Computed values

| Crystal | measured | Method | Result |
|---|---|---|---|
| half-Heusler LiZnN | volume = 9.67 Å³/atom (diffraction) | the RPA on the volume (on PBEsol's orbitals) | volume by the RPA 9.89 Å³ per atom |
| rock-salt PbS | volume = 26.15 Å³/atom (diffraction) | r2SCAN meta-GGA | volume 26.6 Å³ per atom |